DFT results

KVCl₅ (Imm2, orthorhombic); HSE; theoretical smallest direct gap: 2.73 eV
BeAl₂SiN₄ (Pmn2₁, orthorhombic); HSE; theoretical smallest direct gap: 6.49 eV
sigma-nickel pyrophosphate; r2SCAN+U; theoretical smallest direct gap: 4.26 eV
cubic strontium hafnate (Pm3̄m, cubic); r2SCANh; theoretical smallest direct gap: 5.47 eV; theoretical Eg (with SOC): 5.14 eV; density: 7.50 g/cc; energy above the convex hull of competing phases: 39 meV atom⁻¹ [expt.: band gap 6.1 eV (cubic perovskite); SrHfO3 (Pnma): band gap 6.1 eV (film, spectroscopic ellipsometry); SrHfO3 (perovskite): density 7.74 g/cm³ (from unit-cell volume)]
Cs₂CrH₄F₁₀ (P2₁/c, monoclinic); HSE; theoretical smallest direct gap: 3.34 eV
AcIBr₂ (Cmcm, orthorhombic); HSE; theoretical smallest direct gap: 4.01 eV; theoretical Eg (with SOC): 3.55 eV; theoretical minimum direct band gap with spin-orbit coupling: 3.91 eV
Rb3RhF6 (Fm-3m); HSE; theoretical smallest direct gap: 4.79 eV
K₄AuICl₂ (P2/m, monoclinic); HSE; theoretical smallest direct gap: 3.64 eV; theoretical Eg (with SOC): 3.56 eV; theoretical minimum direct band gap with spin-orbit coupling: 3.56 eV